Simulation summary

In the lab, KCN (Pmmn) shows a = 4.192 Å (5 K, neutron powder diffraction, on the paper's own axes). In the lab, KCN (cubic, Fm-3m) shows a density of 1.52 g/cm³.
Task: estimate the r2SCAN result for KCN (Pmmn).
Answer: lattice constant a 4.200 Å, lattice constant b 6.082 Å, lattice constant c 5.302 Å, density 1.597 g/cm³, mean distance to the nearest neighbour 1.729 Å and shortest distance from C to its first shell of neighbours 1.169 Å

Q: What does r2SCAN give for intermetallic TiNi₃Ga₂ (P3̄m1, trigonal)?
A: The shear modulus is 56.9 GPa, the Young's modulus is 154 GPa, the Poisson ratio is 0.36, the density is 8.20 g/cm³, the hydrostatic bulk modulus is 180 GPa and the universal anisotropy index is 2.6.

Task: estimate the r2SCAN result for the LiAg₇Ta₄Nb₄O₂₄ (101) surface (I4mm, tetragonal).
Answer: surface energy 1.17 J/m2

Q: What does PBEsol give for Ca2Zn7Al (P-4m2)?
A: The magnetic moment is 0.00 μB/atom.

Q: What does r2SCAN give for ThPb3 (Pm-3m) (remark: metallic, and in good metals electrons carry most of the heat)?
A: The bulk over shear modulus is 4.38, the longitudinal sound speed is 2.63 km/s, the transverse sound speed is 1.10 km/s, the mean sound speed is 1.24 km/s, the Debye temperature is 120 K and the minimum lattice thermal conductivity is 0.28 W/(m K).

Task: estimate the HSE06 result for KAg₂Be₂F₇ (potassium silver beryllium fluoride) (R32, rhombohedral).
Answer: calculated least direct gap 4.43 eV, calculated band gap with spin-orbit coupling 4.21 eV and calculated least direct gap with spin-orbit coupling 4.28 eV

Q: What does r²SCAN+rVV10 give for NH₄OCN (P4/nmm, tetragonal)?
A: The calculated least direct gap is 5.25 eV.

Task: estimate the r²SCAN+rVV10 result for CoCrS2 (P-4m2) (at 300 K).
Answer: frequency below which heat is carried (50%) 55 cm-1 and frequency below which heat is carried (90%) 130 cm-1